DFT results

YCoSi2 (space group Cmcm) | r²SCAN | Eliashberg coupling constant λ: 0.48 | relative contribution of the three lowest phonon branches to λ: 34 % | superconducting transition temperature: 1.1 K | superconducting critical temperature T_c (anisotropic calculation): 1.2 K | Tc (McMillan): 1.3 K | Allen–Dynes T_c: 1.3 K
trigonal Se (space group P3121) | vdW-DF2 | electron effective mass m*: 0.20 mₑ
C4GaV8 (space group C2/m, #12) | r²SCAN | principal EFG component V_zz at the Ga site: 7.88 ×10²¹ V/m² | asymmetry parameter of the electric field gradient at Ga: 0.40 | modulus of the gallium nuclear quadrupole coupling e²Qq/h: 32.6 MHz | highest ν_NQR(Ga): 16.7 MHz
CrPtZr2 (space group P4/mmm, #123) | r²SCAN | interband part of Im ε(ω) at a photon energy of 0.5 eV: 65 | interband part of Im ε(ω) at a photon energy of 0.75 eV: 40 | interband part of Im ε(ω) at a photon energy of 1 eV: 29 | interband part of Im ε(ω) at a photon energy of 1.25 eV: 28 | interband part of Im ε(ω) at a photon energy of 1.5 eV: 28 | interband part of Im ε(ω) at a photon energy of 2 eV: 24
CaMg2Pt2 (space group P4/mbm, #127) | r²SCAN | absorption cross section per unit volume of a small sphere in water from 400 to 700 nm: 24 μm²/μm³ | absorption cross section per unit volume of a small sphere in water from 700 to 1350 nm: 4.6 μm²/μm³
P2Pd8Sr (space group C2/m, #12) | r²SCAN | bare Drude plasma energy: 3.82 eV | minimum Drude plasma frequency over polarization directions: 2.92 eV | −ε′/ε″ (633 nm): 0.22 | opaque-surface solar absorptance α_sol: 39 % | visible light transmittance of a 10 nm film: 26 % | spectral extent of optical hyperbolicity: 0.00 eV
AgIn5Se8 (space group P-42m, #111) | r²SCAN | n (E ⊥ c): 2.712 | n (E ∥ c): 2.701
AgCaSb (space group P63/mmc, #194) | r²SCAN+rVV10 | mean atomic volume: 25.2 Å³ per atom [expt.: AgCaSb (Pnma): volume = 24.75 Å³/atom (diffraction)]